DFT results

AM05 run on fluorite-type SiO2 [Fm-3m] finished: volume = 7.8 Å³/atom; vs lab value: SiO2 (P3221): volume = 12.55 Å³/atom (diffraction)
SCAN run on ordered Sr₀.₅Ca₀.₅TiO₃ [Amm2] finished: calculated smallest direct gap = 2.867 eV
r²SCAN run on CeIr₃ [R3̄m] finished: density = 16.68 g/cm³, mean distance to the nearest neighbour = 2.749 Å, lattice constant a = 5.296 Å, lattice constant c = 26.45 Å, mean distance from Ce to its 16 nearest neighbours = 3.245 Å; vs lab value: a = 5.29, c = 26.22 Å (diffraction)
GGA-PBE run on Sc₃BSb [Pm3̄m] finished: net magnetic moment = 0.00 μB/atom
GGA-PBE run on FeHf(BO₃)₂ [R3̄] finished: calculated band gap = 0.41 eV
HSE run on 3C-carborundum finished: calculated band gap = 2.25 eV; vs lab value: band gap = 2.2 eV (β (cubic, diamond-type))
r2SCAN+U run on Cs2CrTiCl6 [C2/m] (remark: the magnetic order is undecided) finished: largest atomic moment = 3.43 μB, magnetisation = 0.00 T, lead of parallel spins over the best other order = -87.1 meV per magnetic atom
r²SCAN run on PbY2O2 [I4/mmm] finished: density = 6.71 g/cm³, energy above competing phases = -27 meV/atom, cohesive energy = 6.15 eV/atom, states at Fermi level = 0.24 per eV per atom
r²SCAN run on Mg2Tl [I41/amd] finished: net magnetic moment = 0.00 μB/atom
GGA-PBEsol run on NaTl-type LiGa, -3% biaxial strain in the (001) plane (remark: doubtful) finished: electrons' mean free path at 300 K = 15.31 nm
GGA-PBEsol run on c-boron nitride finished: bulk modulus = 387 GPa; vs lab value: bulk modulus = 400 GPa (zinc blende, Brillouin scattering)
HSE run on dimercury difluoride [I4/mmm] finished: calculated least direct gap = 3.57 eV
r2SCAN+rVV10 run on Cs₂CoI₄ [Pnma] finished: density = 4.44 g/cm³, energy above competing phases = -12 meV/atom, cohesive energy = 2.94 eV/atom
PBEsol+DMFT at 600 K with U = 4.5 eV, paramagnetic run on MoKrI₃ [P6₃/mmc], u: 4.5, double counting: following, kelvin: 600 finished: paramagnet's gap by DMFT = 0.0 eV, paramagnet's largest lasting local moment along one axis by DMFT = 2.5 μB, largest instantaneous local moment along one axis by DMFT = 2.79 μB
MEAM (force field) run on L11 PtCu [R3̄m] finished: lowest optical phonon at the zone centre (negative if imaginary) = 96.96 cm⁻¹
r2SCAN+D4 run on nitrogen(IV) oxide [Im3̄] finished: density = 1.44 g/cm³, energy above competing phases = 34 meV/atom; vs lab value: NO2 (solid, Im-3): density = 1.979 g/cm³ (78 K)
r²SCAN run on LiCoAlSi [F-43m] finished: density = 4.44 g/cm³, cohesive energy = 3.98 eV/atom, states at Fermi level = 0.314 per eV per atom
r2SCAN+rVV10 run on Cu₂MgGeSe₄ [I4̄] finished: net magnetic moment = 0.00 μB/atom
GGA-PBEsol run on InAl₂P₂As [I4̄m2], +3% biaxial strain in the (001) plane finished: lowest optical phonon at the zone centre (negative if imaginary) = 78.88 cm⁻¹, mean lattice thermal conductivity at 300 K = 24.76 W/(m K), lattice thermal conductivity across the c axis at 300 K = 29.84 W/(m K), mean lattice thermal conductivity at 300 K with a single isotope of each element = 24.82 W/(m K)
PBEsol+DMFT at 600 K, paramagnetic run on NaFe2VS4 [Cm], double counting: following, kelvin: 600 finished: paramagnet's gap by DMFT = 0.4 eV, paramagnet's largest lasting local moment along one axis by DMFT = 3.0 μB, largest instantaneous local moment along one axis by DMFT = 3.13 μB
r2SCAN, with a core hole run on LaYPd₂Si₆ [P4mm], element: Pd finished: mean Pd 3d5/2 binding energy with a core hole = 337.80 eV, range of the Pd 3d5/2 binding energies over the sites = 0.20 eV
HSE06@PBE run on cassiterite (tin(IV) oxide), +1.5% biaxial strain in the (001) plane finished: calculated band gap = 2.60 eV; vs lab value: SnO2 (P42/mnm): band gap = 3.6 eV (n-type)
SCAN run on ordered Ge₀.₂₅Si₀.₇₅ [P3m1], -1.5% uniaxial strain along [0001] finished: mean electron effective mass = 0.28 m_e
GGA-PBEsol run on WVN₂ [P6₃/mmc], neutral N-site vacancy, 32-atom cell, from the pure elements (remark: doubtful: it includes the strain energy of another functional's geometry) finished: formation energy = 3.47 eV
GGA-PBEsol run on Ti₂Mo₂CN [I4̄m2] finished: phonon-limited resistivity at 300 K = 78.8 μΩ cm
r2SCAN+rVV10 run on potassium germanium triiodide [Pnma] (remark: without LO-TO splitting) finished: highest zone-center phonon frequency = 173 cm-1
r²SCAN run on dititanium trisulfide [R3̄], no spin finished: density = 3.60 g/cm³, cohesive energy = 5.27 eV/atom, states at Fermi level = 0.576 per eV per atom; vs lab value: Ti2S3 (phase not stated): density = 3.584 g/cm³
GGA-PBEsol run on wurtzite ZnO [P63mc], +2.4% biaxial strain in the (0001) plane finished: lowest optical phonon at the zone centre (negative if imaginary) = 92.12 cm⁻¹, mean lattice thermal conductivity at 300 K = 43.89 W/(m K), lattice thermal conductivity across the c axis at 300 K = 43.64 W/(m K), lattice thermal conductivity along the c axis at 300 K = 44.40 W/(m K), mean lattice thermal conductivity at 300 K with a single isotope of each element = 47.75 W/(m K); vs lab value: unstrained ZnO (P63mc): thermal conductivity = 54 W/(m K) (single crystal, along c, 300 K); unstrained ZnO (wurtzite, P63mc): thermal conductivity = 0.54 W/(cm K), or 54 W/(m K) (300 K), thermal conductivity = 60 W/(m K) (in the basal plane)
PBE0@PBE run on cubic dipotassium hexabromoplatinate, +1.2% shear strain between [110] and [001] finished: calculated band gap = 2.78 eV
r2SCAN+rVV10 run on Hf₂TiC₂F₂ [R3̄m] finished: net magnetic moment = 0.00 μB/atom
GGA-PBE run on Au₂Be(001) [I4/mcm], another cut finished: surface energy = 0.93 J/m2
r2SCAN+D4 run on Bi(TeO₃)F [P2₁] finished: density = 7.32 g/cm³, energy above competing phases = 8 meV/atom